Computed values

[DFT-r2SCAN] orthorhombic ZrRh in Pnma: volume = 18.1 Å³ per atom [experiment: volume = 19.66 Å³/atom (diffraction)]